Calculated properties

compound  space group  case  theory  remark  result  experimental value
Fm-3m Cu(111) on P21/c LaVO4(011)  -  -  r2SCAN+rVV10  -  shortest distance across 2.05 Å; interface dipole 0.841 eV  -
Cr2B  Pnma  -  r2SCAN  -  largest spin moment within a sphere 1.07 μB  -
Mg₂AgAuIn₂Te₆  P1, #1  -  LDA  doubtful: it includes the strain energy of another functional's geometry  formation energy -0.4 eV/atom  -
Ti-Co-Ni compound Ti₆Co₂Ni  Fmmm, #69  -  r2SCAN  -  quadrupole coupling size (Ni) 1.49 MHz; highest NQR line (Ni) 0.792 MHz  -
Cu₂HgSiTe₄(103) with a CsICl₂(011̄2) overlayer  -  -  r2SCAN+rVV10  -  work of separation 0.546 J/m²; shortest distance across 2.09 Å; interface dipole 0.0853 eV  -
AgBSe₂  I4̄2d, #122  -  HSE06  -  theoretical band gap 2.6 eV  -
BaSr2Ca3  P4/mmm  -2% biaxial strain in the (100) plane  PBEsol  -  volume 47 Å³/atom  -
strontium indium tantalum oxide Sr₂InTaO₆  P2₁/c, #14  Sr vacancy (V_Sr), at the chemical potential limit most favorable to the defect  r2SCAN with HSE06 band edges  -  formation energy with Fermi level at valence band top (charge +2) 2.36 eV; formation energy with Fermi level at valence band top (charge +1) 3.09 eV; formation energy with Fermi level at valence band top (charge -1) 4.88 eV; formation energy with Fermi level at valence band top (charge -2) 6.21 eV  -
gallium thorium selenide GaTh₅Se₄  I4/m, #87  -  r2SCAN+rVV10  -  interband ε2 (0.5 eV) 84; interband ε2 (0.75 eV) 47; interband ε2 (1 eV) 22; interband ε2 (1.25 eV) 14; interband ε2 (1.5 eV) 12; interband ε2 (2 eV) 8.6  -
mercury gold oxide HgAu₂O₄  I4₁/a, #88  -  r2SCAN  -  formation energy -0.3 eV/atom  -
Fe-Ru-Ir compound Fe₅RuIr₆  Immm, #71  -  r2SCAN  -  field gradient Vzz (Ru) 2.02 ×10²¹ V/m²; quadrupole coupling size (Ru) 22.5 MHz; highest NQR line (Ru) 6.10 MHz  -
CaSi₇N₁₀  Pc, #7  -  r2SCAN  signs depend on the cell's orientation  second-harmonic coefficient (d31) -1.09 pm/V; second-harmonic coefficient (d11) -0.99 pm/V; second-harmonic coefficient (d12) 0.77 pm/V; second-harmonic coefficient (d32) 0.27 pm/V; second-harmonic coefficient (d13) -0.25 pm/V; second-harmonic coefficient (d33) -0.15 pm/V  -
MgCuGaSn₃As₆  P2₁, #4  -  r2SCAN+rVV10  -  density 5.21 g/cm³; energy above competing phases 104 meV/atom; cohesive energy 3.29 eV/atom; states at Fermi level 0.14 per eV per atom  -
C₁₆H₁₃ClO₂S  P1̄, #2  -  r2SCAN+rVV10  -  distance to the next valence band 0.03 eV  -
Zr-Ta-Nb compound ZrTa₄Nb₅  P4/mmm, #123  -  r2SCAN  -  nearest neighbours (Ta–Nb) 2.83 Å; nearest neighbours (Zr–Nb) 3.00 Å  -
barium palladium antimonide Ba₃Pd₂Sb₄  C2/m, #12  -  r2SCAN+rVV10  -  field gradient Vzz (Pd) -6.45 ×10²¹ V/m²; field gradient's asymmetry (Pd) 0.61; quadrupole coupling size (Pd) 103 MHz; highest NQR line (Pd) 29.0 MHz  -
La4YAg5  P4/mmm  -  r2SCAN  -  nearest neighbours (Y–Ag) 3.13 Å; nearest neighbours (La–Ag) 3.29 Å  -
SnHgS2  P3m1  +1.5% uniaxial strain along [11-20]  HSE06  -  lattice constant a 3.660 Å; lattice constant c 10.43 Å; density 5.224 g/cm³; mean distance to the nearest neighbour 2.829 Å; shortest distance from Sn to its first shell of neighbours 2.552 Å; longest distance from Sn to its first shell of neighbours 2.578 Å  -
potassium silicide KSi  P4̄3n, #218  neutral K vacancy (V_K), in the potassium-rich limit, 8e position at fractional coordinates 0.17, 0.17, 0.17  r2SCAN  -  formation energy 1.4 eV  -
W4Mo5  I4/mmm  V substituting for W, 8.33% V  PBEsol  -  density of states within about 0.4 eV of the Fermi level 0.576 states/eV per atom  -
copper titanium tantalum oxide Cu₃Ti₂Ta₂O₁₂  C2/m, #12  (001) face, terminated by 2 O, with O beneath, from the bulk band edges  r2SCAN  -  surface electron affinity 5.8 eV  -
strontium titanium oxide Sr₂Ti₂O₅  Cc, #9  -  r2SCAN+U shifted to the HSE06 gap  -  refractive index at 589 nm (nearly perpendicular to the bc plane) 2.35; refractive index at 589 nm (along b) 2.46; refractive index at 589 nm (at 6° from c) 2.52  -
Mg-V-Ir compound MgVIr₂  P4/mmm, #123  -  r2SCAN  -  bulk modulus 190 GPa  -
sodium molybdenum fluoride Na₂MoF₆  P4₂/mnm, #136  -  r2SCAN+U  -  mean electron effective mass 26.00 m_e  -
In₀.₅Ga₀.₅As₀.₉₃₇₅P₀.₀₆₂₅/InₓAl₁₋ₓAs (x = 0.25) heterostructure, (110) orientation, at the in-plane lattice constant of InP  -  -  HSE06+SOC  -  electron barrier from the first layer into the second 0.721 eV; hole barrier from the first layer into the second 0.309 eV; theoretical first layer's gap 0.683 eV; theoretical second layer's gap 1.713 eV  -
Li₄OI₂  I4/mmm, #139  -  HSE06+BSE  -  binding energy of the lowest direct exciton 0.630 eV; energy of the lowest bright exciton 5.100 eV; refractive index at 589 nm with excitons 2.203  -
K2UNp2S6  C2/m  -  r2SCAN+rVV10  -  field gradient Vzz (K) -1.41 ×10²¹ V/m²; field gradient's asymmetry (K) 0.01; quadrupole coupling size (K) 2.06 MHz; highest NQR line (K) 1.03 MHz  -
magnesium indium sulfide Mg₃In₂S₆  R3, #146  hole transport  r2SCAN+SOC  -  Seebeck coefficient at 600 K (doping 1e+18 per cm³) 703 μV/K; Seebeck coefficient at 600 K (doping 1e+19 per cm³) 505 μV/K; Seebeck coefficient at 600 K (doping 1e+20 per cm³) 308 μV/K; Seebeck coefficient at 600 K (doping 1e+21 per cm³) 122 μV/K  -
lithium yttrium iridium oxide LiY₂IrO₆  P2₁/c, #14  -  r2SCAN  -  mean Bader basin volume (Li) 2.9 Å³; mean Bader basin volume (Y) 12.1 Å³; mean Bader basin volume (Ir) 11.0 Å³; mean Bader basin volume (O) 12.5 Å³  -
lanthanum zinc indium telluride LaZnInTe₃  Cmcm, #63  -  r2SCAN+rVV10  -  energy above hull 107 meV/atom; cohesive energy 3.64 eV/atom; density 5.86 g/cm³; formation energy with spin-orbit coupling -0.949 eV/atom  -
Co₆In₂CN  Fm3̄m, #225  -  WC  -  density of states within about 0.4 eV of the Fermi level 0.851 states/eV per atom; spin polarisation near the Fermi level -22.61 %; largest spin moment on one atom 0.786 μB  -
hafnium oxide HfO₂  P4₂/nmc, #137  +3% axial strain in the [001] direction  HSE06  -  volume 11 Å³/atom  unstrained HfO2 (P21/c): volume = 11.53 Å³/atom (diffraction)